First-principles data

We ran PET-OMAD-S (machine-learned potential) on stannite Cu2ZnGeS4 [I-42m] and found that its bulk modulus is 82 GPa.
When inverse trirutile Cr2WO6 is calculated with PBE, the bulk modulus is 208 GPa.
When Na2PbO3 [C2/c] is calculated with r2SCAN, the bulk modulus is 83 GPa.
We ran PET-OMAD-S (machine-learned potential) on orthorhombic FeS2 and found that its bulk modulus is 163 GPa. Measurements on it find a bulk modulus of 146.5 GPa (powder, high-pressure X-ray diffraction).
When CaCN2 [R-3m] (at 2 GPa) is calculated with PBEsol, the bulk modulus is 84 GPa.
When CsCl-type RuAl is calculated with PBEsol, the bulk modulus is 221 GPa. In experiments on it, the bulk modulus is 208 GPa (polycrystal, experimental column of Table 8).
When SrThB4C4 [P4/m, tetragonal] (non-spin-polarized) is calculated with r2SCAN, the bulk modulus is 171 GPa.
When WMnB [P-62m] is calculated with PBE, the bulk modulus is 312 GPa.
We ran r2SCAN on Ti2Zn4O [P-3m1] and found that its bulk modulus is 120 GPa.
We ran PET-OMat-S (machine-learned potential) on WMoC [I41md, tetragonal] and found that its bulk modulus is 267 GPa.
When PtAu [P-6m2, hexagonal] is calculated with PBE, the bulk modulus is 175 GPa.